Simulation summary

At the r2SCAN meta-GGA level, Mg5Rh6Zn [Immm] (remark: metallic, and in good metals electrons carry most of the heat) shows a bulk/shear modulus ratio of 2.00, a vl of 5.44 km s⁻¹, a speed of sound (transverse waves) of 2.98 km s⁻¹, a Debye velocity of 3.32 km s⁻¹, a Debye characteristic temperature of 406 K and a κ_min of 1.1 W m⁻¹ K⁻¹.
At the r2SCAN meta-GGA level, tetragonal CoPt12Sn3 [#123] (remark: metallic, and in good metals electrons carry most of the heat) shows a bulk/shear modulus ratio of 3.23, a vl of 4.21 km s⁻¹, a speed of sound (transverse waves) of 1.97 km s⁻¹, a Debye velocity of 2.22 km s⁻¹, a Debye characteristic temperature of 263 K and a κ_min of 0.72 W m⁻¹ K⁻¹.
According to r2SCAN meta-GGA, orthorhombic Zr6FeNi [#38] (remark: metallic, and in good metals electrons carry most of the heat) has a bulk/shear modulus ratio of 3.10, a vl of 4.57 km s⁻¹, a speed of sound (transverse waves) of 2.17 km s⁻¹, a Debye velocity of 2.44 km s⁻¹, a Debye characteristic temperature of 267 K and a κ_min of 0.67 W m⁻¹ K⁻¹.
At the r2SCAN+rVV10 level, triclinic C10H14O5 [#2] shows a bulk/shear modulus ratio of 2.08, a vl of 4.03 km s⁻¹, a speed of sound (transverse waves) of 2.18 km s⁻¹, a Debye velocity of 2.43 km s⁻¹, a Debye characteristic temperature of 355 K and a κ_min of 1.1 W m⁻¹ K⁻¹.
At the r2SCAN+rVV10 level, La3CSb [P63/mmc] (remark: metallic, and in good metals electrons carry most of the heat) shows a bulk/shear modulus ratio of 1.83, a vl of 3.54 km s⁻¹, a speed of sound (transverse waves) of 1.99 km s⁻¹, a Debye velocity of 2.21 km s⁻¹, a Debye characteristic temperature of 219 K and a κ_min of 0.46 W m⁻¹ K⁻¹.
According to r2SCAN meta-GGA, AgIn6Sn [P-1] (remark: metallic, and in good metals electrons carry most of the heat) has a bulk/shear modulus ratio of 5.48, a vl of 2.71 km s⁻¹, a speed of sound (transverse waves) of 1.04 km s⁻¹, a Debye velocity of 1.18 km s⁻¹, a Debye characteristic temperature of 116 K and a κ_min of 0.29 W m⁻¹ K⁻¹.
At the r2SCAN meta-GGA level, orthorhombic BaRhF5 [#19] shows a bulk/shear modulus ratio of 2.34, a vl of 3.95 km s⁻¹, a speed of sound (transverse waves) of 2.06 km s⁻¹, a Debye velocity of 2.31 km s⁻¹, a Debye characteristic temperature of 284 K and a κ_min of 0.77 W m⁻¹ K⁻¹.
According to r2SCAN+rVV10, monoclinic Al2Si2O5(OH)4 [#9] has a bulk/shear modulus ratio of 2.09, a vl of 5.56 km s⁻¹, a speed of sound (transverse waves) of 3.00 km s⁻¹, a Debye velocity of 3.35 km s⁻¹, a Debye characteristic temperature of 472 K and a κ_min of 1.4 W m⁻¹ K⁻¹. Experimentally, Al2Si2O5(OH)4 (P1) has a Debye temperature of 500 K (powder, calorimetric, adiabatic calorimetry). Experimentally, Al2Si2O5(OH)4 (kaolinite, P1) has a longitudinal speed of sound of 5.51 km/s and a transverse speed of sound of 2.84 km/s.
At the r2SCAN meta-GGA level, orthorhombic TaRuRhPd [#47] (remark: metallic, and in good metals electrons carry most of the heat) shows a bulk/shear modulus ratio of 1.87, a vl of 5.80 km s⁻¹, a speed of sound (transverse waves) of 3.24 km s⁻¹, a Debye velocity of 3.61 km s⁻¹, a Debye characteristic temperature of 439 K and a κ_min of 1.1 W m⁻¹ K⁻¹.
At the r2SCAN meta-GGA level, orthorhombic Ni5IrCu2 [#71] (remark: metallic, and in good metals electrons carry most of the heat) shows a bulk/shear modulus ratio of 2.31, a vl of 5.51 km s⁻¹, a speed of sound (transverse waves) of 2.89 km s⁻¹, a Debye velocity of 3.23 km s⁻¹, a Debye characteristic temperature of 428 K and a κ_min of 1.2 W m⁻¹ K⁻¹.
According to r2SCAN meta-GGA, tetragonal Fe2Rh4ZnGa [#123] (remark: metallic, and in good metals electrons carry most of the heat) has a bulk/shear modulus ratio of 2.03, a vl of 5.92 km s⁻¹, a speed of sound (transverse waves) of 3.23 km s⁻¹, a Debye velocity of 3.60 km s⁻¹, a Debye characteristic temperature of 452 K and a κ_min of 1.2 W m⁻¹ K⁻¹.
According to r2SCAN meta-GGA, monoclinic LaY2ScS4 [#10] (remark: metallic, and in good metals electrons carry most of the heat) has a bulk/shear modulus ratio of 2.14, a vl of 5.69 km s⁻¹, a speed of sound (transverse waves) of 3.06 km s⁻¹, a Debye velocity of 3.41 km s⁻¹, a Debye characteristic temperature of 365 K and a κ_min of 0.85 W m⁻¹ K⁻¹.